| compound | symmetry | functional | volume [Å³ per atom] | measured |
|---|---|---|---|---|
| Zr4Ta4HgAu3 | I4mm | MACE-MPA-0 (machine-learned potential) | 19.7 | - |
| omeiite (OsAs2) | Pnnm | PBE+D3 | 16.9 | volume = 16.66 Å³/atom (298 K, diffraction) |